First-principles data

1. PbYbF₆ [C2/m, no. 12]: r2SCAN magnetization M 0.12 Bohr magnetons per atom
2. PbMoF₆ [P312, no. 149], -1.5% uniaxial strain parallel to [0001]: LAK magnetization M 0.25 Bohr magnetons per atom
3. GaTiF6 [P-1]: r2SCAN+U (remark: the magnetic order is undecided) magnetization M 0.12 Bohr magnetons per atom
4. TaAu [P4/nmm, no. 129]: r2SCAN (remark: the magnetic order is undecided) magnetization M 0.00 Bohr magnetons per atom
5. Os3Si4P3 [Im-3m]: r2SCAN magnetization M 0.00 Bohr magnetons per atom
6. RbNaCoO₃ [C2/c, no. 15]: r2SCAN+U magnetization M 0.00 Bohr magnetons per atom
7. Pd₅GaSe [P4/mmm, no. 123]: r2SCAN magnetization M 0.00 Bohr magnetons per atom
8. Ba₂NF [R3̄m, no. 166]: r2SCAN magnetization M 0.00 Bohr magnetons per atom
9. ilmenite NiTiO₃: r2SCAN+U magnetization M 0.00 Bohr magnetons per atom [measured: saturation moment per atom 0.446 μB (in a saturating field, 1.5 K, pulsed-field magnetisation)]
10. Pt₂FeNi₂Si₂ [C2/m, no. 12]: HSE06 magnetization M 0.43 Bohr magnetons per atom
11. MnRhCoGe [F-43m], +2% uniaxial strain along [111]: v2-sregTM magnetization M 1.25 Bohr magnetons per atom [measured: MnRhCoGe (LiMgPdSn-type (Y-type) cubic Heusler, F-43m): saturation moment per atom 1.225 μB (5 K, vibrating sample magnetometry up to 50 kOe)]
12. CoNi [P4/mmm, no. 123], (3+3) SL: LDA magnetization M 1.06 Bohr magnetons per atom [measured: Co0.5Ni0.5 (alloy, Fm-3m): saturation moment per atom 1.14 μB]
13. K₃Ce₃US₈ [R3̄m, no. 166]: r2SCAN+rVV10 magnetization M 0.33 Bohr magnetons per atom
14. Ba₂Ni₂Cu [R3̄m, no. 166]: r2SCAN+rVV10 magnetization M 0.00 Bohr magnetons per atom
15. ZrOs₂Si₂ [Pbca, no. 61]: r2SCAN magnetization M 0.00 Bohr magnetons per atom
16. Mn₂Ir₅Rh₅ [Pmma, no. 51], (2+2) SL: r2SCAN magnetization M 0.35 Bohr magnetons per atom
17. Y₆CuBi₂ [P6̄2m, no. 189]: r2SCAN+rVV10 magnetization M 0.59 Bohr magnetons per atom
18. TiNiIn5 [P4/mmm]: r2SCAN magnetization M 0.00 Bohr magnetons per atom
19. Au3Ge5P6 [I-43m]: r2SCAN+rVV10 magnetization M 0.00 Bohr magnetons per atom
20. Na₃NiCr₂S₆ [C2/m, no. 12]: r2SCAN magnetization M 0.00 Bohr magnetons per atom
21. Sr₂MnHfO₆ [C2/m, no. 12]: r2SCAN+U magnetization M 0.00 Bohr magnetons per atom
22. Mn8Al9Ge7 [P4mm]: r2SCAN magnetization M 0.75 Bohr magnetons per atom
23. La3FeAl2O9 [Cmmm], +1.6% uniaxial strain along [010]: AM05 magnetization M 0.28 Bohr magnetons per atom
24. NiGeO₃ [R3̄, no. 148]: r2SCAN magnetization M 0.00 Bohr magnetons per atom
25. Li₇O₂ [P2₁/m, no. 11]: r2SCAN magnetization M 0.00 Bohr magnetons per atom
26. V₂WMn [P4/mmm, no. 123]: r2SCAN magnetization M 0.00 Bohr magnetons per atom
27. LiCu₂S₂ [P3̄m1, no. 164]: r2SCAN magnetization M 0.00 Bohr magnetons per atom
28. Ba2CuP2O8, (001) film, about 13 Å thick: PBEsol (remark: not the ground state) magnetization M 0.08 Bohr magnetons per atom
29. KUAu₂Sb₂ [P3̄m1, no. 164]: r2SCAN+rVV10 magnetization M 0.00 Bohr magnetons per atom
30. Gd₂Fe₂O₃Se₂ [I4/mmm, no. 139]: HSE06 magnetization M 2.44 Bohr magnetons per atom
31. FeAl [Pm-3m]: AM05 magnetization M 0.33 Bohr magnetons per atom
32. B27-TiB: RPBE magnetization M 0.00 Bohr magnetons per atom